Simulation summary

Compound & Space group & Case & expt. & Method & Atomic volume [Å^3/atom] \\
\hline
LuPd3 & Pm-3m & - & volume = 16.35 Å³/atom (diffraction) & PET-OMAD-S (machine-learned potential) & 16.3 \\
LaHg$_{2}$ & P6/mmm, No. 191 & - & volume = 25.83 Å³/atom (diffraction) & PET-OMAD-S (machine-learned potential) & 25.1 \\
antifluorite Rb2Se & Fm-3m & - & volume = 42.97 Å³/atom (diffraction) & SevenNet-l3i5 (machine-learned potential) & 44.7 \\
FeB-type YbAg & - & - & volume = 26.72 Å³/atom (diffraction) & r²SCAN & 25.2 \\
PaSe$_{2}$Cl & Pm, No. 6 & - & - & optB86b-vdW & 25.2 \\
Ga$_{3}$Si$_{5}$P$_{2}$ & Pmma, No. 51 & - & - & PBEsol & 20.4 \\
orthorhombic Ca$_{2}$Si & Pnma, No. 62 & - & - & PBEsol & 26.6 \\
CsGeTaS$_{5}$ & P-1, No. 2 & - & - & r2SCAN+rVV10 & 25.9 \\
LiCr$_{2}$O$_{4}$ & C2/m, No. 12 & - & - & r²SCAN & 9.9 \\
MgCu2-type ZrZn$_{2}$ & - & -2% uniaxial strain along [001] & unstrained ZrZn2 (Fd-3m): volume = 16.86 Å³/atom (diffraction) & PBEsol & 15.9 \\
LuNiPb & P-62m, No. 189 & - & - & PBEsol & 19.4 \\
ZrAl$_{2}$ & P6/mmm, No. 191 & - & - & PBEsol & 17.7 \\
NdCdOBr$_{3}$ & P-3m1, No. 164 & - & - & r2SCAN+rVV10 & 25.9 \\
PtTe & R-3m, No. 166 & - & volume = 22.65 Å³/atom (diffraction) & r2SCAN+rVV10 & 23.8 \\
KAu$_{2}$Zn$_{3}$ & P6/mmm, No. 191 & - & - & r²SCAN & 20.3 \\
NiMn(BO$_{3}$)F & Pna2$_{1}$, No. 33 & - & - & r2SCAN+U & 10.3 \\
FeOCl-type TiNI & - & - & volume = 20.68 Å³/atom (diffraction) & rev-vdW-DF2 & 20.8 \\
cubic Cs3Sb & Fm-3m & - & - & r2SCAN+rVV10 & 46.8 \\
CoCuAl2 & Fm-3m & - & - & PBE & 12.4 \\
USc$_{2}$Hf$_{2}$Pt$_{5}$ & Cmcm, No. 63 & - & - & r²SCAN & 19.4 \\
Rb$_{2}$LaReO$_{6}$ & Fm-3m, No. 225 & - & - & PBE & 16.2 \\
BAl$_{2}$P$_{2}$As & I-4m2, No. 119 & - & - & PBE+D3 & 18.3 \\
AlB2-type ScB2 & P6/mmm & at 10 GPa & ScB2 (P6/mmm) at ambient pressure: volume = 10.08 Å³/atom (diffraction) & r²SCAN & 9.6 \\
rock-salt MgS & Fm-3m, No. 225 & - & volume = 17.61 Å³/atom (diffraction) & r²SCAN & 17.5 \\